Calculated properties

r2SCAN meta-GGA gives andalusite (Al2SiO5) (calculated at 600 K) a median phonon MFP for thermal transport of 21 nm, a median group velocity of heat-carrying phonons of 5.0 km/s and a median heat-carrier lifetime of 3.5 ps.
r2SCAN+rVV10 gives Ga1 Sb1 Te1 (R-3m) a shear modulus of elasticity of 14 GPa and a Young's modulus E of 35 GPa.
r2SCAN meta-GGA gives BaPdPtGa5 (Imm2) a 5p-projected electron count per Ba site in the occupied bands of 5.9, a centre of gravity of the occupied Ba 5p states with respect to the Fermi energy of -13.43 eV, a 4d-projected electron count per Pd site in the occupied bands of 9.2, a centre of gravity of the occupied Pd 4d states with respect to the Fermi energy of -3.87 eV, a 5d-projected electron count per Pt site in the occupied bands of 9.0 and a centre of gravity of the occupied Pt 5d states with respect to the Fermi energy of -3.97 eV.
r2SCAN+rVV10 predicts that calcium bismuth nitride (Ca7Bi3N2) (Cmmm) has a plasma frequency ω_p of 1.90 eV, an rms band velocity at the Fermi level of 3.10 ×10⁵ m/s, a ρ·λ of 45.7 ×10⁻¹⁶ Ω m², a plasma frequency along the direction where it is lowest of 1.30 eV, an ω_p,max of 2.30 eV and a ρλ along the most favorable axis of 30.4 ×10⁻¹⁶ Ω m².
r2SCAN with HSE06 band edges gives a F vacancy (VF) in Ba1 F1 O2 Sb1 (Cmcm) (in the growth environment that most promotes this defect) (remark: further charges may be stable) a formation energy with the Fermi level at midgap of 0.67 eV.
r2SCAN meta-GGA predicts that CaSc2Pd4Ge4 (Immm) has a plasma frequency ω_p of 2.87 eV, an rms band velocity at the Fermi level of 4.37 ×10⁵ m/s, a ρ·λ of 28.2 ×10⁻¹⁶ Ω m², a plasma frequency along the direction where it is lowest of 2.26 eV, an ω_p,max of 3.71 eV and a ρλ along the most favorable axis of 18.3 ×10⁻¹⁶ Ω m².
r2SCAN meta-GGA predicts that Ca1 O10 P2 Sn2 (Fddd) has an elastic modulus c11 of 234 GPa, an elastic modulus c12 of 99.4 GPa, an elastic modulus c13 of 90.6 GPa, an elastic modulus c22 of 196 GPa, an elastic modulus c23 of 70.3 GPa and an elastic modulus c33 of 190 GPa.
MS2 gives K2LiCrH6 (P-3m1) a maximum site-projected spin moment of 2.649 μB.
r2SCAN+rVV10 gives francium lutetium selenide (FrLuSe2) (R-3m) a hull distance of 0.0 meV per atom, a calculated density of 7.35 g/cc and a formation enthalpy with spin-orbit coupling of -1.923 eV per atom.
r2SCAN+rVV10 predicts that C10H12N4O5S2Zn (C2/c) has a 3d-projected electron count per Zn site in the occupied bands of 10, a mean energy of the filled zinc 3d states measured from the valence band edge of -5.30 eV, a 2p-projected electron count per C site in the occupied bands of 2.4, a mean energy of the filled carbon 2p states measured from the valence band edge of -5.83 eV, a 2p-projected electron count per O site in the occupied bands of 4.8 and a mean energy of the filled oxygen 2p states measured from the valence band edge of -4.33 eV.
HSE06 + SOC gives CB electrons in trirutile MgSb2O6 a Seebeck coefficient S at T = 600 K and doping concentration 1e+18 cm⁻³ of -433 μV K⁻¹, a Seebeck coefficient S at T = 600 K and doping concentration 1e+19 cm⁻³ of -241 μV K⁻¹ and a Seebeck coefficient S at T = 600 K and doping concentration 1e+20 cm⁻³ of -86 μV K⁻¹.
r2SCAN+U shifted to the HSE06 gap predicts that lead chromium niobium oxide (PbCrNbO6) (P-31c) has a refractive index for 589 nm light polarised normal to the c axis of 2.90 and a refractive index n_c at 589 nm of 2.92.
r2SCAN meta-GGA gives fcc NpH2 ((001) in-plane biaxial strain of +2.4%) (remark: not the ground state) a density of states within about 0.2 eV of the Fermi energy of 0.888 states/eV per atom, an average v_F of 1.755 10⁵ m/s, a DOS spin polarization near E_F of 64.37 % and a maximum site-projected spin moment of 3.591 μB.
r2SCAN meta-GGA gives strontium palladium phosphide (Sr2Pd3P3) (Immm) an atomic volume of 19.1 Å³/atom. In the lab, Sr2Pd3P3 (Pmmm) shows a volume of 18.92 Å³/atom (diffraction).
HSE06 hybrid DFT predicts that Ni5Si (Pmmn) has a density of states within about 0.4 eV of the Fermi energy of 0.288 states/eV per atom, a DOS spin polarization near E_F of -23.60 % and a maximum site-projected spin moment of 0.791 μB.
HSE06 hybrid DFT predicts that strontium tantalum oxide (Sr5Ta4O15) (P-3c1) has a net magnetization of 0.00 Bohr magnetons per atom.
HSE06 hybrid DFT predicts that a disordered solid solution of HgxCd1−xTe (x = 0.886) (F-43m) has a calculated SOC-corrected band gap of 0.00 eV and a calculated band-gap bowing of 0.04 eV.
HSE06 + SOC gives an In0.5625Ga0.4375As0.3125P0.6875/In0.5625Al0.4375As0.125P0.875 heterostructure, (001) orientation, at the in-plane lattice constant of InP a ΔE_v (In0.5625Ga0.4375As0.3125P0.6875 relative to In0.5625Al0.4375As0.125P0.875) of 0.279 eV and a calculated E_g(In0.5625Ga0.4375As0.3125P0.6875) of 1.13 eV.
PET-OMat-S (machine-learned potential) gives As1 Ga4 P1 Sb2 (P3m1) a softest optical mode frequency at q = 0 (negative if unstable) of 35.02 cm⁻¹, a Tr(κ_L)/3 at 300 K of 12.43 W/(m·K), a κ_L (⊥ c, 300 K) of 14.10 W/(m·K), a κ_L along the c axis at 300 K of 9.072 W/(m·K) and an isotropic average of the lattice thermal conductivity tensor at 300 K in the absence of isotopic disorder of 12.62 W/(m·K).
r2SCAN meta-GGA gives Tb5Tl3 intermetallic (I4/mcm) a total magnetic moment without the 4f contribution of 1.11 μB per formula unit, a magnetisation excluding the 4f contribution of 0.056 T and a degree of spin polarisation at the Fermi energy in per cent (4f moments omitted) of 56.
r2SCAN meta-GGA predicts that W3Rh2Ir3 intermetallic (Immm) has a DOS(E_F) of 0.55 per eV per atom.
r2SCAN meta-GGA predicts that barium strontium tungsten oxide (BaSrW2O8) (I-4m2) has a powder SHG coefficient of 0.07 pm/V, a maximum second-order NLO coefficient d for co-polarized fundamental and SH waves of 0.10 pm/V and a Miller δ of 0.010 pm/V.
r2SCAN+U gives magnesium zinc vanadium oxide (Mg14ZnVO16) (P4/mmm) a V NQCC (absolute value) of 1.11 MHz and a highest NQR transition frequency for V of 0.237 MHz.
r2SCAN with HSE06 band edges gives substitutional P on the S site (PS) in sodium erbium sulfide (NaErS2) (R-3m) a no. of unpaired electrons for defect charge +2 of 1, a no. of unpaired electrons for defect charge 0 of 1 and a no. of unpaired electrons for defect charge -1 of 0.00.